Mn5Si3-type Zr5Si3 / BLYP / volume per atom 20 Å³ per atom; vs observed: volume 18.71 Å³/atom (diffraction)
monoclinic C6H4BCl3N2Te (C2/m) / r2SCAN+D3(BJ) / volume per atom 15 Å³ per atom
IrRh6In (P4/mmm), -1.5% uniaxial strain along [001] / DFT-r2SCAN / volume per atom 14 Å³ per atom
Mn3B7O13F (R3c) / r2SCAN+U / volume per atom 10 Å³ per atom
tetragonal Ti4WZn3 (P4/mmm) / DFT-PBEsol / volume per atom 15 Å³ per atom
Ca3SeF3 (R-3) / DFT-r2SCAN / volume per atom 19 Å³ per atom
tetragonal Mg5PdPb (P4/mmm) / DFT-r2SCAN / volume per atom 22 Å³ per atom
tetragonal HfPt2Ag (P4/mmm) / DFT-r2SCAN / volume per atom 17 Å³ per atom
trigonal NiRu3Cu8 (P-3m1) / PET-OMat-S (machine-learned potential) / volume per atom 12 Å³ per atom
orthorhombic ScGeO2(BO3) (Pnnm) / DFT-r2SCAN / volume per atom 12 Å³ per atom
rhombohedral K3Na3VBr8 (R-3m) / r2SCAN+U+rVV10 / volume per atom 31 Å³ per atom
monoclinic Cs8At3Br4 (C2/m) / r2SCAN+rVV10 / volume per atom 57 Å³ per atom
tetragonal Fe3Rh4In (P4/mmm) / DFT-r2SCAN / volume per atom 14 Å³ per atom
cubic ScPdNi4 (F-43m) / DFT (LDA) / volume per atom 12 Å³ per atom
tetragonal Mn2CoGa (P4/mmm) / MS-B86bl / volume per atom 13 Å³ per atom
orthorhombic FePaF6 (Immm) / r2SCAN+U / volume per atom 19 Å³ per atom